formula; space group; functional; result; experimental value
Sr8Ga2Al; C2/m; r²SCAN; "formation energy relative to the convex hull 22 meV/atom; cohesive energy Ec 2.36 eV per atom; density of states at the Fermi level 0.32 per eV per atom; bare electronic specific heat coefficient γ 8.2 mJ/(mol K²); ρ_calc 3.37 g/cc"; -
AgTlS; Pnma; r²SCAN; "minimum optical phonon frequency ω_min at the Γ point (imaginary modes negative) 24.75 cm^-1; average linear CTE at 300 K 19.86 ×10⁻⁶ K⁻¹; Grüneisen coefficient at a temperature of 300 K 1.084; Cp at 300 K 73.92 J/(mol K); entropy at 298.15 K 154.32 J/(mol K)"; standard entropy 136.7 J/(mol K) (298 K, EMF)
CaPdIn4; Pmma; r²SCAN; "formation energy relative to the convex hull 59 meV/atom; cohesive energy Ec 3.11 eV per atom; density of states at the Fermi level 0.35 per eV per atom; bare electronic specific heat coefficient γ 4.86 mJ/(mol K²); ρ_calc 7.08 g/cc"; -
Sr2Ag2In3; C2/m; r²SCAN; "formation energy relative to the convex hull 82 meV/atom; cohesive energy Ec 2.75 eV per atom; density of states at the Fermi level 0.41 per eV per atom; bare electronic specific heat coefficient γ 6.79 mJ/(mol K²); ρ_calc 6.46 g/cc"; -
Hg2Mo2O7; P-1; r²SCAN; "isochoric heat capacity CV at T = 50 K 60 J/(mol K); isochoric heat capacity CV at T = 100 K 113 J/(mol K); isochoric heat capacity CV at T = 200 K 178 J/(mol K); isochoric heat capacity CV at T = 298 K 212 J/(mol K); isochoric heat capacity CV at T = 600 K 253 J/(mol K); isochoric heat capacity CV at T = 1000 K 266 J/(mol K)"; -
Ag2Hg2GeO5; C2; PET-MAD, harmonic, at constant volume, on a structure that the potential relaxed and DFT didn't; harmonic heat capacity at 298 K by a learned potential 207 J/(mol K); -
PaAs2; P4/nmm; r²SCAN; "formation energy relative to the convex hull 0.0 meV/atom; cohesive energy Ec 5.10 eV per atom; density of states at the Fermi level 0.61 per eV per atom; bare electronic specific heat coefficient γ 4.29 mJ/(mol K²); ρ_calc 9.65 g/cc; formation energy with SOC -1.086 eV per atom"; -
Sr2AgPtO6; P21/c; r²SCAN; "formation energy relative to the convex hull 80 meV/atom; cohesive energy Ec 4.40 eV per atom; density of states at the Fermi level 0.44 per eV per atom; bare electronic specific heat coefficient γ 10.3 mJ/(mol K²); ρ_calc 7.12 g/cc; formation energy with SOC -1.503 eV per atom"; -
YMn2GeC; Cmcm; r²SCAN; "formation energy relative to the convex hull 33 meV/atom; cohesive energy Ec 4.87 eV per atom; density of states at the Fermi level 0.46 per eV per atom; bare electronic specific heat coefficient γ 5.45 mJ/(mol K²); ρ_calc 6.26 g/cc"; -
Y6RuSn2; P-62m; r²SCAN; "formation energy relative to the convex hull 44 meV/atom; cohesive energy Ec 4.77 eV per atom; density of states at the Fermi level 0.47 per eV per atom; bare electronic specific heat coefficient γ 9.90 mJ/(mol K²); ρ_calc 5.81 g/cc; formation energy with SOC -0.598 eV per atom"; -
Tm6FeSb2; P-62m; r2SCAN+rVV10; "formation energy relative to the convex hull 0.0 meV/atom; density of states at the Fermi level 0.59 per eV per atom; bare electronic specific heat coefficient γ 12.60 mJ/(mol K²); ρ_calc 9.55 g/cc; non-4f contribution to the total magnetic moment 0.67 μB per formula unit; formation energy with SOC -0.646 eV per atom"; -
SrNi4As3; P4/mmm; r²SCAN; "formation energy relative to the convex hull 52 meV/atom; cohesive energy Ec 4.15 eV per atom; density of states at the Fermi level 0.66 per eV per atom; bare electronic specific heat coefficient γ 12.40 mJ/(mol K²); ρ_calc 6.84 g/cc"; -